Simulation summary

Cs2AgCrBr6 (space group Fm-3m) was studied in r2SCAN+U+rVV10, where its calculated direct gap E_g^dir equals 1.56 eV. Within HSE06, monoclinic Rb2BiHBr6 (space group Cm, monoclinic) is found to have a calculated direct gap E_g^dir of 4.06 eV, a calculated band gap in the presence of spin-orbit coupling of 3.07 eV and a calculated smallest direct gap including spin–orbit coupling (SOC) of 3.41 eV. alpha-RbYW2O8 was studied in HSE06, where its calculated direct gap E_g^dir equals 5.15 eV, its calculated band gap in the presence of spin-orbit coupling equals 5.12 eV and its calculated smallest direct gap including spin–orbit coupling (SOC) equals 5.12 eV. monoclinic EuSnI4 (space group P2/m, monoclinic) was studied in HSE06, where its calculated direct gap E_g^dir equals 2.59 eV and its calculated band gap in the presence of spin-orbit coupling equals 2.25 eV. Within r2SCAN+U, tetragonal SrMnSi2O6 (space group I4/m, tetragonal) is found to have a calculated direct gap E_g^dir of 2.28 eV. tetragonal CdZnSn2As4 (space group I-4, tetragonal) was studied in HSE06, where its calculated direct gap E_g^dir equals 0.51 eV, its calculated band gap in the presence of spin-orbit coupling equals 0.39 eV and its calculated smallest direct gap including spin–orbit coupling (SOC) equals 0.39 eV. Within HSE06, monoclinic CaNiSiO4·H2O (space group Cc, monoclinic) is found to have a calculated direct gap E_g^dir of 4.63 eV. As measured, Be2SiO4 (R-3) has a band gap of 8.5 eV (single crystal, 300 K, estimate from VUV reflection and luminescence excitation spectra). As measured, Be2SiO4 (phenacite, R-3) has a density of 2.96 g/cm³ (298 K, X-ray diffraction). tetragonal Be2SiO4 (space group I-42d, tetragonal) was studied in HSEsol, where its calculated direct gap E_g^dir equals 8.18 eV, its D_calc equals 3.28 g/cm3 and its E_hull (compound itself excluded from the hull) equals 74 meV/atom.